First-principles data

crystal	space group	system	theory	remark	result	observed
Cu13Ge2	C2/m, monoclinic	-	DFT-r2SCAN	-	bulk modulus 153 GPa	-
CuSiO3·H2O	R-3	-	DFT-HSE06	-	calculated band gap 4.39 eV	band gap = 3.8 eV (rhombohedral dioptase, hexahydrate, powder, 300 K, UV-VIS reflectance)
ε-In2S3	-	-	r²SCAN0	-	calculated smallest direct gap 2.652 eV	In2S3 (β, tetragonal, spinel type, I41/amd): smallest direct gap = 2.03 eV
CoNa3F6	P21/c, monoclinic	-	DFT-HSE06	-	calculated band gap 5.43 eV	-
NiPt4	I4/m, tetragonal	-	EAM (force field)	-	volume 14.1 Å³/atom	-
non-crystalline Ta0.56W0.25Ge0.19O2.53	-	-	r²SCAN+rVV10	a learned potential made the glass	electronic dielectric constant 3.74; static dielectric constant 14.7	-
Ga6Co3RuFe2	C2/m, monoclinic	-	DFT-PBEsol	-	magnetic moment 0.02 μB/atom	-
Sb2S3	C2/m, monoclinic	P dopant on a S site, 4i site, fractional coordinates 0.29, 0, 0.37, growth regime where this defect forms most readily	r²SCAN+rVV10 with HSE06 band edges	further charges may be stable	formation energy with Fermi level at valence band top (charge +1) 1.05 eV; formation energy with Fermi level at valence band top (charge -1) 1.88 eV	-
BaSrHf2O6	I-42m	-	DFT-r2SCAN	-	volume 14.1 Å³/atom	-
CoMgSc4	F-43m, cubic	-	DFT-r2SCAN	-	density 3.42 g/cm³	-
Ti2FeCo3	R-3m	-	DFT-r2SCAN	-	field gradient Vzz (Co) -6.38 ×10²¹ V/m²; field gradient's asymmetry (Co) 0.10; quadrupole coupling size (Co) 64.8 MHz; highest NQR line (Co) 13.9 MHz	-
MoW4Si10	C2/m, monoclinic	(100) surface plane, 8.3 Å thick layer	DFT-PBEsol	-	density of states within about 0.2 eV of the Fermi level 0.460 states/eV per atom	-
Co2AlSi2(01-11)/orthorhombic perovskite BaTiO3(010)	-	-	r²SCAN+rVV10	this method failed a lab check: work of separation	work of separation 1.24 J/m²	-
KAlSeTe	I212121	-	DFT-r2SCAN	-	lattice constant a 7.301 Å; lattice constant b 7.629 Å; lattice constant c 9.391 Å; density 3.462 g/cm³; mean distance to the nearest neighbour 2.688 Å	-
C11H14ClN3O2S	P-1, triclinic	-	r²SCAN+rVV10	-	electrons per atom (filled shells, C 2p) 2.7; band centre from the valence band top (filled shells, C 2p) -5.02 eV; electrons per atom (filled shells, H 1s) 0.6; band centre from the valence band top (filled shells, H 1s) -5.69 eV; electrons per atom (filled shells, O 2p) 4.9; band centre from the valence band top (filled shells, O 2p) -3.80 eV	-
Ga2LiNaCl8	I-4m2, tetragonal	-	r²SCAN+rVV10 shifted to the HSE06 gap	-	refractive index at long wavelengths 1.68; electronic permittivity 2.82; refractive index at 589 nm 1.70; birefringence at long wavelengths 0.053; birefringence at 589 nm 0.057; Abbe number 43	-
Pt2TlSe3	P-3m1, trigonal	holes in the valence band	r²SCAN+SOC	The undoped crystal's own electrons and holes change the coefficient by 10 μV/K or more up to 10¹⁸ per cm³ at 600 K and up to 10¹⁹ at 900 K, and the second set's often at heavier doping and lower temperature too. Those values hang on the gap, and on giving electrons and holes the same relaxation time. r2SCAN usually makes a gap too narrow. HSE06 gives these bands a gap of 0.92 eV	Seebeck coefficient at 300 K (doping 1e+18 per cm³) 495 μV/K; Seebeck coefficient at 300 K (doping 1e+19 per cm³) 305 μV/K; Seebeck coefficient at 300 K (doping 1e+20 per cm³) 146 μV/K; Seebeck coefficient at 300 K (doping 1e+21 per cm³) 52 μV/K	-
Zr2BrCl5	Amm2, orthorhombic	S dopant on a Br site, 1 of 4 replaced	rev-vdW-DF2	doubtful	substitution energy -0.19 eV	-
α-quartz SiO2	P3221	Hf on Si's site next to Sn on Si's site	DFT-HSE06	-	binding energy (positive if they attract) (between neutral defects) -0.23 eV	-
CaSi2	P4332	-	DFT-r2SCAN	-	interband ε2 (3 eV) 26; interband ε2 (5 eV) 9.8	-
Mg2Hg2S3Te	P4mm, tetragonal	cell parameters taken from Hg2Cd2S3Te	r²SCAN-L	-	calculated band gap 0.00 eV	-
PtPd2Ba8	C2/m, monoclinic	-	DFT-r2SCAN	-	states at the Fermi level per eV per atom of its element (Ba 5d) 0.72; states at the Fermi level per eV per atom of its element (Pd 4d) 0.058; states at the Fermi level per eV per atom of its element (Pt 5d) 0.041	-
C14H12F2N2O3	P-1, triclinic	-	r²SCAN+rVV10	-	calculated band gap 3.31 eV	-
NiF3	R-3, rhombohedral	-	r²SCAN+U	-	bulk over shear modulus 1.26; longitudinal sound speed 5.11 km/s; transverse sound speed 3.17 km/s; mean sound speed 3.50 km/s; Debye temperature 473 K; minimum lattice thermal conductivity 1.3 W/(m K)	-